GdNiSi2 in Cmcm by r2SCAN => largest spin moment within a sphere 7.08 μB
MnIr3 in Pmm2 by r2SCAN => largest spin moment within a sphere 3.58 μB
FeNb4S8 in C2/m by r²SCAN+rVV10 => largest spin moment within a sphere 3.07 μB
Zr2Co5GaB2 in P4/mbm by r2SCAN => largest spin moment within a sphere 0.71 μB, best other order less best altermagnet -19 meV per magnetic atom
pyrochlore Gd2Sn2O7 by r2SCAN => largest spin moment within a sphere 6.85 μB, mean spin splitting in the top 1 eV of filled states 0.032 eV, mean spin splitting in the bottom 1 eV of empty states 0.019 eV, best other order less best altermagnet 0.0 meV per magnetic atom [expt.: ordered moment 6 μB (pyrochlore, for Gd, 0.1 K, powder neutron diffraction)]
ordered VBr2.5Cl0.5 in P1 by r²SCAN+U+rVV10 => largest spin moment within a sphere 1.77 μB
NiGaO3 in P-1 by r²SCAN+U => largest spin moment within a sphere 1.03 μB
K2Au2UTe4 in C2/m by r²SCAN+rVV10 => largest spin moment within a sphere 2.23 μB
RbLuMnTe3 in Cmcm by r²SCAN+rVV10 => largest spin moment within a sphere 4.23 μB
Sc3Cr2Mn7 in C2 by r2SCAN => largest spin moment within a sphere 3.55 μB
BaCuRu5O11 in P63mc by r2SCAN => largest spin moment within a sphere 1.01 μB, mean spin splitting in the top 1 eV of filled states 0.007 eV, mean spin splitting in the bottom 1 eV of empty states 0.002 eV, best other order less best altermagnet 0.6 meV per magnetic atom
Ba2ZnPaS5 in Cmc21 by r²SCAN+rVV10 => largest spin moment within a sphere 0.90 μB